Formula; Space group; Case; experiment; Method; Remark; Result
Zr2Ti4GeAs2; Amm2; at 3 GPa; -; r²SCAN; -; "lattice constant a 3.659 Å; lattice constant b 12.23 Å; lattice constant c 6.985 Å; density 6.337 g/cm³; mean distance to the nearest neighbour 2.632 Å; shortest distance from Ti to its first shell of neighbours 2.490 Å"
cubic Mg2Ge; -; -; a = 6.36 Å (CaF2 type, X-ray powder diffraction); rVV10; -; lattice constant a 6.432 Å
wolframite-type MgWO4; -; (001) biaxial strain, ε = +0.8%; "MgWO4 (P2/c): a = 4.689, b = 5.675, c = 4.929 Å (on the paper's own axes); unstrained MgWO4 (P2/c): density 6841 kg/m³"; r²SCAN; -; "lattice constant a 4.722 Å; lattice constant b 5.732 Å; lattice constant c 4.897 Å; density 6.820 g/cm³; mean distance to the nearest neighbour 1.873 Å; shortest distance from Mg to its first shell of neighbours 2.064 Å"
B3 Ir1; No. 194; -; -; r²SCAN; -; "lattice constant a 2.929 Å; lattice constant c 9.184 Å; density 10.93 g/cm³; mean distance to the nearest neighbour 1.826 Å; shortest distance between two atoms 1.587 Å"
Co4 Ni4 Pt1; No. 139; -; -; r²SCAN; -; "lattice constant a 7.520 Å; lattice constant c 3.566 Å"
La2 Mg1 O6 Ti1; No. 14; -; a = 5.564 Å (powder XRD, on the paper's own axes); HSEsol; -; "lattice constant a 5.501 Å; lattice constant b 5.536 Å; lattice constant c 9.524 Å; cell angle β 125.20 degrees"
C1 Fe1 Si1; No. 12; in the ferromagnetic phase; -; r²SCAN; -; "lattice constant a 7.241 Å; lattice constant b 2.965 Å; lattice constant c 5.520 Å; density 5.587 g/cm³; mean distance to the nearest neighbour 1.881 Å; β of the conventional cell 105.7 °"
Ta1 V2; No. 65; -; -; r²SCAN; -; "lattice constant a 4.401 Å; lattice constant b 13.12 Å; lattice constant c 3.115 Å; density 10.45 g/cm³; mean distance to the nearest neighbour 2.621 Å; shortest distance from Ta to its first shell of neighbours 2.677 Å"
Au1 Bi1 Ca2; No. 71; -; -; r²SCAN; -; "lattice constant a 5.356 Å; lattice constant b 5.357 Å; lattice constant c 7.575 Å; density 7.427 g/cm³; mean distance to the nearest neighbour 3.280 Å; mean distance from Au to its 8 nearest neighbours 3.280 Å"
NbWS2Se2; Cm; Cl substituting for S (site 3 of 4), 1 in 8; -; r2SCAN+D3(BJ); -; "lattice constant a 25.83 Å; lattice constant b 3.309 Å; lattice constant c 5.743 Å; mean distance from the doped site to its 3 nearest neighbours 2.512 Å; change in volume per atom -0.409 %"
Sc3NiGa2Al3; P-62m; -; -; r²SCAN; -; "lattice constant a 6.620 Å; lattice constant c 4.037 Å; density 4.487 g/cm³; mean distance to the nearest neighbour 2.616 Å"
Ga1 Mo1 Nb1 Sc1; No. 99; (110) biaxial strain, ε = +1%; -; r²SCAN; -; "lattice constant a 3.346 Å; lattice constant c 6.348 Å; density 7.092 g/cm³; mean distance to the nearest neighbour 2.783 Å; shortest distance from Mo to its first shell of neighbours 2.703 Å; strain normal to the (110) plane -0.874 %"
Ba6 Ni1 Pt1; No. 163; Co dopant on a Pt site, substitution level 1/4; -; r²SCAN; -; "lattice constant a 7.771 Å; lattice constant c 14.82 Å; mean distance from the doped site to its 6 nearest neighbours 3.054 Å; change in volume per atom -1.248 %"
Hf2Ni2Si3; P21/m; Ge substituting for Si (3-fold site), 1 in 12; -; r²SCAN; -; "lattice constant a 3.832 Å; lattice constant b 6.382 Å; lattice constant c 8.466 Å; mean distance from the doped site to its 3 nearest neighbours 2.367 Å; change in volume per atom 0.627 %"
Cr1 Sb1 Se3; No. 62; Zn dopant on a Cr site, substitution level 1/8; -; r²SCAN; -; "lattice constant a 9.358 Å; lattice constant b 3.845 Å; lattice constant c 13.52 Å; mean distance from the doped site to its 6 nearest neighbours 2.671 Å; change in volume per atom 0.334 %"
Co2 Np1 Si2; No. 139; -; a = 3.877, c = 9.732 Å (ThCr2Si2 type); GGA-PBEsol; not the ground state; "lattice constant a 3.805 Å; lattice constant c 9.722 Å"
Al8 Ni3 Rh3 Ru2; No. 123; P4/mmm configuration, 50% heteroatomic pairs; -; r²SCAN; -; "lattice constant a 4.138 Å; lattice constant c 11.87 Å; density 7.375 g/cm³; mean distance to the nearest neighbour 2.540 Å"
B2 Co1 Cr2; No. 127; -; -; r²SCAN; -; "lattice constant a 5.484 Å; lattice constant c 2.975 Å"
Co5 Nb1 Ti4; No. 123; external pressure of 12 GPa; -; GGA-PBEsol; -; "lattice constant a 2.831 Å; lattice constant c 15.11 Å; density 7.939 g/cm³; mean distance to the nearest neighbour 2.474 Å; shortest distance from Ti to its first shell of neighbours 2.411 Å; longest distance from Ti to its first shell of neighbours 2.963 Å"
O4 Pb1 Zr1; No. 109; -; -; HSE; -; "lattice constant a 6.920 Å; lattice constant c 6.660 Å; density 7.549 g/cm³; mean distance to the nearest neighbour 2.108 Å"
Ag2HPO4; P3112; Pb substituting for Ag (5-fold site), 1 in 6; -; r²SCAN; -; "lattice constant a 6.544 Å; lattice constant c 8.325 Å; mean distance from the doped site to its 2 nearest neighbours 2.372 Å; change in volume per atom 3.765 %"
C8H18N4O6; No. 14; external pressure of 1 GPa; C8H18N4O6 (P21/c): a = 7.84, b = 6.46, c = 13.77 Å (250 K, neutron diffraction structure, on the paper's own axes); r2SCAN+D3(BJ); -; "lattice constant a 7.570 Å; lattice constant b 6.294 Å; lattice constant c 12.49 Å; density 1.609 g/cm³; mean distance to the nearest neighbour 1.125 Å; shortest distance from H to its first shell of neighbours 1.017 Å"
Al2 Cu1 Ni2; No. 156; -; -; r²SCAN; -; "lattice constant a 3.959 Å; lattice constant c 9.666 Å; density 5.945 g/cm³; mean distance to the nearest neighbour 2.385 Å; shortest distance between two atoms 2.336 Å"
Ba2 Nb2 O7; No. 12; uniaxially strained by -3% along [010]; -; r²SCAN; -; "lattice constant a 8.061 Å; lattice constant b 10.19 Å; lattice constant c 5.505 Å; density 4.276 g/cm³; mean distance to the nearest neighbour 1.991 Å; shortest distance from O to its first shell of neighbours 1.827 Å"